Experimental results

compound	conventional cell volume (measured) [Å³]
LiYbF4 (I41/a, 24 atoms per cell, 10 K, neutron powder diffraction)	279.2
BiTl (CsCl type (B2), Pm-3m, 2 atoms per cell)	63.43
NbN (Fm-3m, 8 atoms per cell, diffraction)	84.55
ZrRh3 (Cu3Au type, Pm-3m, 4 atoms per cell)	60.28
H5C6NClF (Pbca, Z = 8, diffraction)	1221
KEuPS4 (Pnma, Z = 4, 168 K, diffraction)	723
PBr2N (P-1, Z = 10, diffraction)	1027
Ba2CaMoO6 (cubic rock-salt-ordered double perovskite, Fm-3m, 40 atoms per cell, 300 K, synchrotron X-ray and TOF neutron powder diffraction)	588.1
SrTl (B2, Pm-3m, Z = 1)	65.84
Ba3Sc2O5Cl2 (I4/mmm, Z = 2, neutron powder diffraction)	434.4
Rb2TcI6 (K2PtCl6 type, Fm-3m, 36 atoms per cell)	1443
CaPt2Si2 (P4/nmm, 10 atoms per cell, single crystal, 293 K, single-crystal X-ray diffraction)	174.9
KMnF4 (P21/c, Z = 4, diffraction)	341.6
BaTl4 (C2/m, 20 atoms per cell, 293 K, diffraction)	619.6
HoMnO3 (hexagonal, P63cm, Z = 6)	372.4
Mg2Zn11 (Pm-3, Z = 3, diffraction)	625.5
C5H6N4BrCl (C2/c, Z = 8, 120 K, diffraction)	1520
Cu2C6N5H4Br (Cc, Z = 4, 293 K, diffraction)	847.2
GaN (zincblende, F-43m, 8 atoms per cell, 300 K)	91.31
U2AlCu3 (MgZn2 type, P63/mmc, Z = 2)	184.6
Tb2Se2O7 (P42/ncm, 44 atoms per cell, diffraction)	591.1
NaV2O5 (Pmn21, Z = 2, diffraction)	196.1
Ca4MgB4H6C2O18 (C2/m, Z = 2, diffraction)	649.9
FeCr2O4 (spinel, Fd-3m, Z = 8)	588.5